With DFT (r2SCAN), we obtain for amorphous Fe72Co17P11 (remark: a learned potential made the glass; some cells are partly ordered) a harmonic phonon specific heat at 100 K of 0.243 J/g·K, a harmonic phonon specific heat at 150 K of 0.334 J/g·K, a harmonic phonon specific heat at 200 K of 0.381 J/g·K, a harmonic phonon specific heat at 250 K of 0.408 J/g·K, a harmonic phonon specific heat at 300 K of 0.424 J/g·K and a harmonic phonon specific heat at 400 K of 0.441 J/g·K.
With r2SCAN+U, we obtain for AgCu2RuF8 (space group P-1) a ruthenium electric field gradient (Vzz) of -20.4 ×10²¹ V/m², a ηQ(Ru) of 0.28, a magnitude of the Ru quadrupole coupling constant of 227 MHz and a maximum ruthenium nuclear quadrupole resonance (NQR) frequency of 66.9 MHz.
Calculations on MnV5O12 (space group C2) with HSE06, on the structure from r2SCAN+U yield a high-frequency relative permittivity of 7.94.
With hybrid DFT (HSE06), we obtain for KGdThTe6 (space group Amm2) a computed band-gap energy of 0.53 eV.
Calculations on CuInZrS3 (space group P21/m) with DFT (r2SCAN) yield a convex hull distance ΔE_hull of 49 meV per atom, a cohesive energy per atom of 4.56 eV/atom and a density ρ of 4.59 g/cm³.
Calculations on La5AcN6 (space group C2/m) with DFT (r2SCAN) yield a N(EF) with SOC of 0.012 per eV per atom.
With r2SCAN+rVV10, we obtain for the tetragonal ZnSiAs2 (101)/tetragonal CuGaSe2 (101) interface, lattice match 2 an interface separation work (W_sep) of 0.81 J m⁻², a minimum distance across the interface of 2.40 Å and an interfacial dipole of 0.15 eV.
With DFT (r2SCAN), we obtain for Sc5Mg2Hf (space group I4/mmm) an elastic stiffness constant C11 of 82.2 GPa, an elastic stiffness constant C12 of 43.8 GPa, an elastic stiffness constant C13 of 46.9 GPa, an elastic stiffness constant C33 of 74.0 GPa, an elastic stiffness constant C44 of 60.4 GPa and an elastic stiffness constant C66 of 45.6 GPa.
With DFT (r2SCAN), we obtain for Sc4ZrRh (space group C2/m) a Sc 3d partial density of states at the Fermi level per eV per Sc atom of 0.72, a Zr 4d partial density of states at the Fermi level per eV per Zr atom of 1.13 and a Rh 4d partial density of states at the Fermi level per eV per Rh atom of 0.18.
Calculations on monolayer PtTe2 on a TiN (100) electrode with r2SCAN+rVV10 with HSE06 band edges (remark: this method failed a lab check: a barrier's change between two contacts, against spectra) yield an n-type SBH of 0.466 eV and a p-type SBH of 0.185 eV.
With DFT (r2SCAN), we obtain for SrLaIr2Ge4 (space group Amm2) a Drude plasma frequency of 4.27 eV, an rms band velocity at the Fermi level of 5.72 ×10⁵ m/s, an electrical resistivity times electron MFP of 16.3 ×10⁻¹⁶ Ω m², a smallest principal plasma frequency of 2.37 eV, a maximum plasma frequency of 5.27 eV and a product of resistivity and electron mean free path along the most favourable axis of 10.9 ×10⁻¹⁶ Ω m².
With rVV10, we obtain for C18H12N2Se2 (space group P-1) (at a pressure of 6 GPa) a maximum distance from C to its first-shell neighbors of 1.434 Å and a dilatation ΔV/V of -17.33 %.
Calculations on η-Mn3N2 (alternating spin-up and spin-down (110) planes) with DFT (PBEsol) yield an average DOS within approximately ±0.4 eV of the Fermi level of 0.652 states/eV per atom, a largest atomic spin magnetic moment of 2.743 Bohr magnetons and an energy difference ΔE with respect to the ferromagnetically initialised state of -54.76 meV per Mn atom. Measurements on Mn3N2 (I4/mmm) find an ordered moment of 3.4 μB (for Mn, 11 K, neutron powder diffraction).
With r2SCAN with HSE06 band edges, we obtain for a Pm atom occupying an Ag lattice site in AgAsTeO6 (space group P-31c) (in equilibrium with the host's decomposition products) (remark: further charges may be stable) a defect formation energy at the valence band maximum (q = +2) of -0.94 eV.
Calculations on Ba on Rb's site in RbAlSiO4 (space group Pna21) (in the growth that favours it most) with r2SCAN with HSE06 band edges (remark: further charges may be stable) yield a defect formation energy at the valence band maximum (q = +1) of -4.14 eV.
Calculations on WMnFeAl (space group F-43m) with OFR2 yield an atomic volume of 12.2 Å3/atom.
Calculations on In2GeF6 (space group Fm-3m) with DFT (r2SCAN) yield a ⟨q_Bader⟩(In) of 0.97 e, a ⟨q_Bader⟩(Ge) of 2.77 e and a ⟨q_Bader⟩(F) of -0.78 e.
Calculations on the Zn2BeWN4(112) surface (space group I-4) with DFT (r2SCAN) yield a specific surface energy of 1.52 J m⁻².
Calculations on ZrAgSn (space group Pnma) with DFT (r2SCAN) yield a ρλ product along the least favorable axis of 45.6 ×10⁻¹⁶ Ω m².
Calculations on EuYbI4 (space group P2/m) with r2SCAN+rVV10 yield an atomic volume of 41.2 Å3/atom.
Calculations on the CaLaN3(111) surface (space group Cm) with DFT (r2SCAN) yield a specific surface energy of 0.68 J m⁻².
Calculations on LiLuPdGe (space group F-43m) with hybrid DFT (HSE06) yield a formation energy from the elements of -0.84 eV/atom.
With DFT (r2SCAN), we obtain for TiVGeC (space group P-3m1) a Ti 3d orbital occupancy per atom of 2.9, a titanium 3d band centre (filled states only, Fermi level at zero) of -2.74 eV, a V 3d orbital occupancy per atom of 3.9, a vanadium 3d band centre (filled states only, Fermi level at zero) of -2.66 eV, a Ge 4s orbital occupancy per atom of 1.5 and a germanium 4s band centre (filled states only, Fermi level at zero) of -8.92 eV.
With r2SCAN+rVV10, we obtain for GaSeF (space group Pnnm) a F 2p orbital occupancy per atom of 5.6 and a DOS-weighted average of E − E_VBM over occupied F 2p states of -3.28 eV.